First-principles data

BaCa2F6 (No. 12) by DFT-r2SCAN → modulus of elasticity in shear 14.1 GPa, Young modulus 37.9 GPa, Poisson's ratio (μ) 0.34, density 3.18 g/cm^3, bulk modulus under hydrostatic loading 40.2 GPa, universal anisotropy factor AU 6.9
MgAu3 (No. 63) by DFT-r2SCAN → C44 26.6 GPa, C55 28.2 GPa, C66 39.4 GPa
NbAl10 (No. 227) by DFT-r2SCAN → Nb–Al nearest-neighbor distance 2.59 Å, Al–Al nearest-neighbor distance 2.66 Å
SrPtAl (No. 62) by DFT-r2SCAN → Bader volume averaged over Sr sites 18.7 Å3, Bader volume averaged over Pt sites 36.8 Å3, Bader volume averaged over Al sites 12.8 Å3
MgZn4Ga2 (No. 2) by DFT-r2SCAN → C11 108 GPa, C12 39.1 GPa, C13 40.4 GPa, C22 166 GPa, C23 55.0 GPa, C33 62.4 GPa
Mg3Hg4Se2Te5 (No. 160), pressurized to 4 GPa by DFT-HSE06 → calculated lowest direct bandgap 0.736 eV
Sb3S4Cl (No. 12) by DFT-HSE06 → net spin moment 0.00 Bohr magnetons per atom
stannite copper cadmium germanium sulfide, hole carriers by HSE06 + spin-orbit coupling → peak thermoelectric power factor per relaxation time at 300 K 18 ×10¹⁰ W/(m K² s), peak thermoelectric power factor per relaxation time at 600 K 46 ×10¹⁰ W/(m K² s), peak thermoelectric power factor per relaxation time at 900 K 78 ×10¹⁰ W/(m K² s)
Sr5Mn4O10(CO3) (No. 6) by r2SCAN+U → hydrostatic pressure coefficient of the energy gap 3.1 meV/GPa, calculated band-gap deformation potential dE_g/d ln V -0.36 eV, calculated volume deformation potential of the minimum direct band gap -0.53 eV, volume scaling exponent of the magnetic moment 0.20, bulk modulus under hydrostatic loading 118 GPa
Zr2Ge (I4/mcm), (101) surface, 4.2 Å film by DFT-PBEsol → specific surface energy 1.99 J/m²
MgRhAl3 (Pnma) by DFT-r2SCAN → Rh 4d PDOS at EF (states/eV/Rh atom) 0.31, Al 3p PDOS at EF (states/eV/Al atom) 0.32
Y2Ti3Sn4 (No. 62) by DFT-r2SCAN → net spin moment 0.31 Bohr magnetons per atom
CuAu-type In0.5Ga0.5As, hydrogen in an interstitial position complexed with tin substituting for indium, ordered arrangement of the alloy atoms by DFT-HSE06 → association energy (Sn_In[+] + H_i[+] → (Sn_In-H_i)[2+], isolated defects minus complex) -0.28 eV, association energy (Sn_In[+] + H_i[+] + 2 e⁻ → (Sn_In-H_i)[0], isolated defects minus complex) -0.01 eV
NaSr2InCl6 (No. 146) by r2SCAN+rVV10 → Vzz at the Na nucleus 0.132 ×10²¹ V/m², (Vxx − Vyy)/Vzz at the Na site 0.00, magnitude of CQ(Na) 0.333 MHz, maximum sodium nuclear quadrupole resonance (NQR) frequency 0.166 MHz, Vzz at the In nucleus 2.69 ×10²¹ V/m², (Vxx − Vyy)/Vzz at the In site 0.00
Mg3SeS2 (No. 71) by r2SCAN+rVV10 → mean atomic volume 18.4 Å^3/atom
C18H5 (No. 10) by DFT-HSE06 → calculated band-gap energy 0.75 eV
SrSc2F8 (No. 12), lanthanum substituting for strontium, growth conditions giving the lowest defect formation energy by r2SCAN with HSE06 band edges (remark: further charges may be stable) → defect formation energy of the +1 charge state for EF at the valence band edge -6.78 eV
C14 TaFe2, (10-11) surface plane, outermost layer half a layer of Ta, subsurface TaFe by DFT-r2SCAN → vacuum work function 4.12 eV
Al3P2As (No. 44), biaxial ε∥ = +0.5%, (100) plane by B1WC → calculated lowest direct bandgap 2.306 eV
Ca3Ag3Zn2 (No. 63) by DFT-r2SCAN → Vzz at the Zn nucleus 2.31 ×10²¹ V/m², (Vxx − Vyy)/Vzz at the Zn site 0.26, magnitude of CQ(Zn) 6.81 MHz, maximum zinc nuclear quadrupole resonance (NQR) frequency 2.02 MHz
Ca2NiPtO6 (No. 14) by r2SCAN+U → number of electrons in occupied 3d states per Ni atom 8.1, EF-referenced center of mass of the occupied Ni 3d partial DOS -3.15 eV, number of electrons in occupied 5d states per Pt atom 7.2, EF-referenced center of mass of the occupied Pt 5d partial DOS -5.07 eV, number of electrons in occupied 2p states per O atom 5.1, EF-referenced center of mass of the occupied O 2p partial DOS -2.76 eV
K2LaPaSe4 (No. 10) by r2SCAN+rVV10 → number of electrons in occupied 5f states per Pa atom 1.9, EF-referenced center of mass of the occupied Pa 5f partial DOS -0.83 eV, number of electrons in occupied 4p states per Se atom 4.7, EF-referenced center of mass of the occupied Se 4p partial DOS -3.79 eV
CaY5Sb6 (C2/m) by r2SCAN+rVV10 → E_form -1.33 eV/atom
lanthanum aluminium oxide (LaAlO3) (No. 2) by DFT-r2SCAN → incompressibility 111 GPa; vs experiment: LaAlO3 (rhombohedral perovskite, R-3c): bulk modulus 177 GPa (XRD)
Sr2ScF7 (No. 14) by DFT-r2SCAN → highest lattice vibrational frequency 537 cm⁻¹, ωLO,max at Γ 537 cm⁻¹, average phonon frequency 253 cm⁻¹, Debye temperature from the mean phonon frequency 486 K, largest phonon band gap 0 cm⁻¹, ZPE 47.1 meV atom⁻¹
B4NPSb2 (R3m) by PET-MAD-S 1.6 (machine-learned potential) → lowest optical-branch frequency at the BZ center (negative for an imaginary mode) -66.67 cm⁻¹
amorphous Si79Ca21 oxynitride with 32% N by r2SCAN+rVV10 (remark: a learned potential made the glass) → constant-volume specific heat (harmonic approximation, 100 K) 0.243 J/(g K), constant-volume specific heat (harmonic approximation, 150 K) 0.393 J/(g K), constant-volume specific heat (harmonic approximation, 200 K) 0.520 J/(g K), constant-volume specific heat (harmonic approximation, 250 K) 0.626 J/(g K), constant-volume specific heat (harmonic approximation, 300 K) 0.714 J/(g K), constant-volume specific heat (harmonic approximation, 400 K) 0.845 J/(g K)
BeCoI4 (No. 82) by r2SCAN+U+rVV10 → energy above hull (E_hull) 6 meV atom⁻¹, density 4.66 g/cm^3, E_form (SOC) -0.439 eV/atom
thortveitite-type ytterbium pyrosilicate by DFT-r2SCAN → net spin moment 0.00 Bohr magnetons per atom
ordered Hf0.5Ti1.5Mn (No. 123) by DFT-r2SCAN → width of the hyperbolic frequency range 0.00 eV, interband ε2 averaged over 800–2500 nm 38
ordered Ga0.6Al0.4As0.6P0.4 (No. 8) by DFT-PBEsol → lowest optical-branch frequency at the BZ center (negative for an imaginary mode) 68.56 cm⁻¹
Cs4GaI5 (No. 79) by DFT-PBEsol (remark: without LO-TO splitting) → top zone-centre optical mode 108 cm⁻¹